{"formula": "CaY3Au4Li4", "sg": "Cm", "xc": "PET-MAD-S 1.6 (machine-learned potential)", "V/N [A^3/atom]": 20.8}
{"formula": "VCr3Ni3", "sg": "Pm", "case": "no spin", "xc": "r2SCAN", "V/N [A^3/atom]": 11.1}
{"formula": "Rb2SrCl6", "sg": "C2/m", "xc": "r2SCAN+rVV10", "V/N [A^3/atom]": 31.1}
{"formula": "ZrTiSe6", "sg": "Pm", "xc": "rVV10", "V/N [A^3/atom]": 23.7}
{"formula": "C10Cl8", "sg": "P21/c", "xc": "r2SCAN+D3(BJ)", "V/N [A^3/atom]": 18.1, "lab value": "volume 17.53 Å³/atom (100 K, diffraction)"}
{"formula": "fluorite CdF2", "sg": "Fm-3m", "xc": "PET-MAD (a learned potential that was trained on r2SCAN), at its own relaxed structure and not DFT's", "V/N [A^3/atom]": 13.0, "lab value": "volume 13.03 Å³/atom (diffraction)"}
{"formula": "Mg3Cu2Ga3", "sg": "Cmcm", "xc": "r2SCAN", "V/N [A^3/atom]": 17.0}
{"formula": "Cd3HgSTe3", "sg": "P3m1", "case": "-0.5% uniaxial strain along [11-20]", "xc": "Stillinger-Weber (force field)", "V/N [A^3/atom]": 31.4}